DFT results

NiAsS (space group Pmn2₁) / HISS / cell volume per atom 15 Å³ per atom [expt.: NiAsS (P213): volume = 15.28 Å³/atom (diffraction)]
MgPtPdAu (space group Pmmm) / HSE06 / cell volume per atom 16 Å³ per atom
Cs₃LaPm₂S₆ (space group C2/m) / r2SCAN+rVV10 / cell volume per atom 31 Å³ per atom
La₂Ag₂Sn (space group P4/mbm) / r2SCAN / cell volume per atom 27 Å³ per atom
CsPaB₂O₆ (space group Pmn2₁) / r2SCAN / cell volume per atom 17 Å³ per atom
orthorhombic perovskite BaPbO₃ / r2SCAN / cell volume per atom 16 Å³ per atom [expt.: volume = 15.44 Å³/atom (diffraction)]
MnBiSe₂Br (space group Pnma) / MACE-MPA-0 (machine-learned potential) (remark: not the ground state) / cell volume per atom 27 Å³ per atom
Ba₂LaGaS₅ (space group Pnma) / r2SCAN / cell volume per atom 26 Å³ per atom
SrCd₂ZnF₈ (space group P1̄) / r2SCAN / cell volume per atom 13 Å³ per atom
Y4AuAsSe2 (space group P2/m) / r2SCAN / cell volume per atom 25 Å³ per atom
RbZnP (space group Cmce) / r2SCAN+rVV10 / cell volume per atom 27 Å³ per atom
HfTi₄S₄Se₆ (space group P3m1) / HSE06+D3(BJ) / cell volume per atom 20 Å³ per atom
BiIn2Se4I (space group Pnma) / r2SCAN+rVV10 / cell volume per atom 30 Å³ per atom
Rb₄PtAs₂ (space group R3̄m) / r2SCAN / cell volume per atom 40 Å³ per atom
Ca3Ga2Si3O12 (space group Ia-3d) / r2SCAN+rVV10 / cell volume per atom 11 Å³ per atom [expt.: volume = 10.85 Å³/atom (diffraction)]
AuZr2O2 (space group I4/mmm) / r2SCAN / cell volume per atom 15 Å³ per atom